When CaI2 (P-3m1) is measured, the band gap is 6.0 eV. We ran B3LYP on calcium iodide (CaI2) [P-3m1] (remark: it relaxed far from the starting structure) and found that its calculated bandgap is 5.51 eV.
We ran HSE06 on triiron boride (Fe3B) [I-42m] (-1.2% (100) biaxial strain) and found that its calculated bandgap is 0.00 eV.
We ran HSE06 on a substitutionally disordered alloy of LaV0.625Ti0.375O3 [P2_1/c] and found that its calculated bandgap is 1.07 eV.
In experiments on N2 (Pa-3), the optical gap is 8.5 eV (film, 6 K, VUV absorption). We ran PBEsol+D3(BJ) on nitrogen (N) [P6_3/mmc] and found that its calculated bandgap is 6.86 eV.
We ran r2SCAN+U on Li6Ni9O32P8 [P-1] and found that its calculated bandgap is 4.09 eV.
We ran HSE06 on rhenium diboride (ReB2) [R-3m] (+1.6% (10-10) biaxial strain) and found that its calculated bandgap is 0.00 eV.
We ran HSE06 on In2MoO6 [P321] and found that its calculated bandgap is 3.38 eV.
When BeCsSbSiTe2 [P222_1] is calculated with HSE06+D3, the calculated bandgap is 1.13 eV.